NiTi(PO4)2 (P21/m) / r2SCAN+U (remark: without LO-TO splitting) / highest optical phonon frequency at Γ: 1272 cm-1
CuCNS (P63mc) / DFT-PBEsol (remark: without LO-TO splitting) / highest optical phonon frequency at Γ: 2197 cm-1 [measured: CuCNS (3-layer polytype, R3m): highest zone-centre phonon 2173 cm⁻¹ (powder, Raman)]
Fe3B2 (P4/mbm) / DFT-PBEsol (remark: without LO-TO splitting) / highest optical phonon frequency at Γ: 701 cm-1
Zn4SeS3Cl4 (P1) / DFT-PBEsol (remark: without LO-TO splitting) / highest optical phonon frequency at Γ: 468 cm-1
VNbSiGe (Pmm2) / PET-MAD-S 1.6 (machine-learned potential) (remark: without LO-TO splitting) / highest optical phonon frequency at Γ: 366 cm-1
HfTi3N2 (Imma) / DFT-PBEsol (remark: without LO-TO splitting) / highest optical phonon frequency at Γ: 644 cm-1
YSc2Al (P4mm) / DFT-PBEsol (remark: without LO-TO splitting) / highest optical phonon frequency at Γ: 260 cm-1
Sr2Tl2Se5 (Ima2) / PET-OMAD-S (machine-learned potential) (remark: without LO-TO splitting) / highest optical phonon frequency at Γ: 197 cm-1
stannite-type Cu2CdSnS4, at 1.5 GPa / DFT-r2SCAN (remark: without LO-TO splitting) / highest optical phonon frequency at Γ: 355 cm-1
CoPd3Ni (Cm) / MACE-MPA-0 (machine-learned potential) (remark: without LO-TO splitting) / highest optical phonon frequency at Γ: 205 cm-1
AgMg2GaTe4 (I-42m) / r2SCAN+rVV10 (remark: without LO-TO splitting) / highest optical phonon frequency at Γ: 264 cm-1
Ti2Ag (I4/mmm), +2% uniaxial strain along [100] / MACE-MPA-0 (machine-learned potential) (remark: without LO-TO splitting) / highest optical phonon frequency at Γ: 283 cm-1
C18H6Mg3O12 (R-3) / r2SCAN+rVV10 (remark: without LO-TO splitting) / highest optical phonon frequency at Γ: 3166 cm-1
ordered Cd0.75Zn0.25Se (R3m) / PET-OMat-S (machine-learned potential) (remark: without LO-TO splitting) / highest optical phonon frequency at Γ: 209 cm-1
ordered ZnCuAs0.75P0.25 (I4mm) / DFT-r2SCAN (remark: without LO-TO splitting) / highest optical phonon frequency at Γ: 313 cm-1
AgHg2TlSe2S2 (Cm) / DFT-PBEsol (remark: without LO-TO splitting) / highest optical phonon frequency at Γ: 251 cm-1
K8SnSb4 (Fd-3m) / r2SCAN+rVV10 (remark: without LO-TO splitting) / highest optical phonon frequency at Γ: 166 cm-1
FeOTe (Pmma) / r2SCAN+rVV10 (remark: has imaginary modes; without LO-TO splitting) / highest optical phonon frequency at Γ: 549 cm-1
beta-InSe (P63/mmc) / r2SCAN+rVV10 (remark: without LO-TO splitting) / highest optical phonon frequency at Γ: 228 cm-1 [measured: highest zone-centre phonon 227 cm⁻¹ (micro-Raman at room temperature)]
Ta3W5 (I-4m2) / PET-OMAD-S (machine-learned potential) (remark: without LO-TO splitting) / highest optical phonon frequency at Γ: 202 cm-1
2H-WSe2 (P63/mmc), +4.5% biaxial strain in the (0001) plane / rVV10 (remark: without LO-TO splitting) / highest optical phonon frequency at Γ: 273 cm-1 [measured: unstrained WSe2 (P63/mmc): highest zone-centre phonon 310 cm⁻¹ (resonant Raman scattering)]
wurtzite CdTe, +4.5% shear strain between [11-20] and [1-100] / AM05 (remark: without LO-TO splitting) / highest optical phonon frequency at Γ: 143 cm-1 [measured: unstrained CdTe (F-43m): highest zone-centre phonon 141 cm⁻¹ (Raman scattering)]
ScPtP (P-6m2) / DFT-r2SCAN (remark: without LO-TO splitting) / highest optical phonon frequency at Γ: 353 cm-1
Bi3AsS6 (R3m) / MACE-MPA-0+D3(BJ) (machine-learned potential) (remark: without LO-TO splitting) / highest optical phonon frequency at Γ: 328 cm-1